Pb2Zn2As3P (C2, No. 5) | N12 | formation energy 0.05 eV atom⁻¹
Li4Y5Tl4 (I4/m) | r2SCAN | electronic DOS at the Fermi energy 0.35 per eV per atom
Bi2Ge2Te5 (R3m) | r2SCAN+rVV10 and r2SCAN | elastic constant C11 71.1 GPa | elastic constant C12 22.6 GPa | elastic constant C13 16.8 GPa | elastic constant C33 40.6 GPa | elastic constant C44 13.0 GPa | elastic constant C14 3.7 GPa
C8H8ClNO6 (P-1) | r2SCAN+rVV10 | Cl quadrupolar coupling magnitude 0.958 MHz | highest nuclear quadrupole resonance frequency of chlorine 0.547 MHz
Al2NP (Pmc2_1, No. 26), ε = -4.5% along [010], all other strain components zero | PBEsol | theoretical electronic band gap 0.71 eV
GaAg3 (Pm-3m, No. 221), (111) in-plane biaxial strain of +1.6%, no out-of-plane cell relaxation | HSE06 | frequency of the lowest Γ-point optical mode (negative values denote imaginary frequencies) 75.74 cm-1
CaSrBa2Sb2O (Immm, No. 71) | HSE06 + SOC | ni at 600 K 1e+16 cm⁻³ | ni at 900 K 2.4e+17 cm⁻³
ScGa3N4 (Cm), Si on Ga's site, site 2a at 0.5 0 0.49, in the growth that favours it most | r2SCAN with HSE06 band edges (remark: further charges may be stable) | E_f(q = +1, EF = E_VBM) -2.54 eV | E_f(q = 0, EF = E_VBM) 0.83 eV
ordered Ba0.75Sr0.25O (Pm-3m, No. 221) | r2SCAN+rVV10 | formation energy -2.89 eV atom⁻¹
VSiF6 (R-3, No. 148) | r2SCAN+U | phonon free energy at 50 K 71 meV atom⁻¹ | phonon free energy at 100 K 69 meV atom⁻¹ | phonon free energy at 200 K 61 meV atom⁻¹ | phonon free energy at 298 K 46 meV atom⁻¹ | phonon free energy at 600 K -37 meV atom⁻¹ | phonon free energy at 1000 K -201 meV atom⁻¹
a-SiAlON (23.3 at.% Si, 16.9 at.% Al, 35.3 at.% O and 24.5 at.% N) | r2SCAN with HSE06's shift (remark: a learned potential made the glass) | theoretical Tauc-plot optical bandgap 5.266 eV | RI at 633 nm 1.769
L10-ordered MnIr, uniaxially strained by +1.5% along [001] | PBEsol | V/N 12.7 A^3/atom [measured: unstrained MnIr (P4/mmm): volume = 13.53 Å³/atom (diffraction)]
Nb4Ta3 (I4/mmm, No. 139), biaxially strained by -1.6% in the (001) plane | HISS+SOC | theoretical electronic band gap 0.00 eV
ZrMgN2 (I4_1/amd, No. 141), Al incorporated on the Mg sublattice | r2SCAN with HSE06 band edges | ε(0/+) − Ev 1.59 eV | Ec − ε(0/+) 0.00 eV
Mn4ZrMg (F-43m, No. 216) | r2SCAN | Zr quadrupolar coupling magnitude 11.7 MHz | highest nuclear quadrupole resonance frequency of zirconium 3.50 MHz | Vzz at the Mn nucleus -3.11 ×10²¹ V/m² | asymmetry parameter of the electric field gradient at Mn 0.72 | Mn quadrupolar coupling magnitude 24.8 MHz | highest nuclear quadrupole resonance frequency of manganese 6.89 MHz
wurtzite boron monophosphide (P6_3mc, No. 186), P-on-B antisite defect, at the defect's most favorable μ limit | r2SCAN with HSE06 band edges | formation energy with the Fermi level at midgap 2.81 eV